Computed values

When KGaI4 (P21/c) is measured, the volume is 43.47 Å³/atom (diffraction). Calculations on KGaI₄ (P2₁/c) with HSEsol yield a V/N of 43.7 Å³ per atom.

With r²SCAN+U, we obtain for Na3Fe3TiO8 (P2/m) a calculated direct band gap of 2.21 eV.